Simulation summary

Zr₆SnO₂F₂₂ (P6₃mc, no. 186) / r²SCAN shifted to the HSE06 gap / refractive index n (λ → ∞) 1.73 / electronic part of the relative permittivity (εel) 2.99 / optical constant n at 589 nm 1.75 / birefringence in the long-wavelength limit 0.052 / birefringence (λ = 589 nm) 0.056 / Vd 50
V5RhGe2 (P-4m2) / r²SCAN / modulus of rigidity 109 GPa / E-modulus 280 GPa / Poisson's coefficient ν 0.28 / density 7.88 g cm⁻³ / inverse volume compressibility 210 GPa / universal anisotropy index A^U 0.12
Na2SnO3 (C2/c) / r²SCAN / density of states effective mass for electrons 0.35 m₀ / NC (300 K) 5.2e+18 per cm³ / CB1–CB2 separation 1.20 eV / hole effective mass 14 m₀ / mh* (DOS) 26 m₀ / hole effective density of states (Nv) at room temperature 3.3e+21 per cm³
LiFe5O8 (P4332) / r²SCAN+U / Vzz(Li) 0.094 ×10²¹ V/m² / EFG asymmetry parameter η at the Li site 0.00 / unsigned quadrupole coupling constant (QCC) of Li 0.091 MHz / frequency of the uppermost Li NQR line 0.046 MHz
Sn₃O₄ (tritin tetraoxide) (P2₁/c, no. 14), Zr_Sn defect (6-fold site), Zr doping level: 8.33% / mBJ / calculated largest Eg near the Fermi energy 2.364 eV / calculated E_LUMO − E_HOMO 2.364 eV; vs experiment: Sn3O4 (P21/c): band gap 2.46 eV (powder, nanostructure, UV-vis diffuse reflectance)
sulvanite-type copper vanadium selenide, hole transport / HSE06 + spin-orbit coupling / maximum S²σ/τ at room temperature for abs(S) ≥ 100 μV/K 13 ×10¹⁰ W/(m K² s)
FeRuP₄ (P2/m, no. 10) / r²SCAN + spin-orbit coupling (remark: The undoped crystal's own electrons and holes change the coefficient by 10 μV/K or more up to 10¹⁹ per cm³ at 600 K and up to 10²⁰ at 900 K, and the second set's often at heavier doping and lower temperature too. Those values hang on the gap, and on giving electrons and holes the same relaxation time. r2SCAN usually makes a gap too narrow. HSE06 gives these bands a gap of 1.11 eV) / intrinsic Seebeck coefficient at room temperature with DOS scattering 392 μV/K / intrinsic Seebeck coefficient at 600 K with DOS scattering 102 μV/K / intrinsic Seebeck coefficient at 900 K with DOS scattering 33 μV/K
Nb₄W₂Si₃Ge (Amm2, no. 38) / HISS / N(E) within ~0.4 eV of EF 0.428 states/eV per atom
AgAlTe2 (Pmn21) / r²SCAN+rVV10 / elastic tensor component C11 64.9 GPa / elastic tensor component C12 27.7 GPa / elastic tensor component C13 37.8 GPa / elastic tensor component C22 70.9 GPa / elastic tensor component C23 39.2 GPa / elastic tensor component C33 57.8 GPa
(101̄2)-oriented Sc₃SiN₂ surface (P6₃/mmc, no. 194) / GGA-PBEsol / γ_surf 1.86 J/m^2
Rb₂LiAlF₆ (R3̄m, no. 166) / r²SCAN / energy above the convex hull 0.0 meV per atom / cohesion energy 4.66 eV atom⁻¹ / density 3.93 g cm⁻³
La₄Zr₃O₁₂ (P1̄, no. 2) / HSE / calculated bandgap energy 5.21 eV
Ru₂Co₃Ni (Pm, no. 6), pressurized to 3 GPa / GGA-PBEsol / N(E) within ~0.4 eV of EF 1.279 states/eV per atom / degree of spin polarisation around EF -10.65 % / highest spin moment of any atom 1.596 Bohr magnetons
a-Al₂O₃-Ta₂O₅ (molar ratio 78:22) / r²SCAN+rVV10 (remark: a learned potential made the glass) / density 4.696 g cm⁻³ / E-modulus 139.673 GPa / average cation coordination number 4.872 / average bond length 1.857 Å / formation energy -3.158 eV atom⁻¹
ErNiSb(110)/BP(110) interface / r²SCAN+rVV10 / work of separation W_sep 2.18 J/m^2 / d_min (film–substrate) 2.16 Å / interface dipole potential -1.69 eV
BeZnSi2As4 (I-4), (001) surface, ending in half a plane of As over ZnSi, from the bulk band edges / HSE / CBM depth below vacuum 3.91 eV